First-principles data

[r2SCAN0] elpasolite Cl6Cs2FeNa, at the r2SCAN+U+rVV10 geometry: calculated band gap = 4.34 eV; vs experimental value: optical gap = 2.48 eV (at 90 K, by optical absorption, on a single crystal)
[DFT-PBEsol] intermetallic MoAl (P63/mmc, No. 194): calculated band gap = 0.00 eV
[DFT-HSE06] La2O2Te (I4/mmm), +2.25% uniaxial strain along [110]: calculated band gap = 2.70 eV
[DD-r2SCANH] CO2 (P42/mnm, No. 136): calculated band gap = 11.77 eV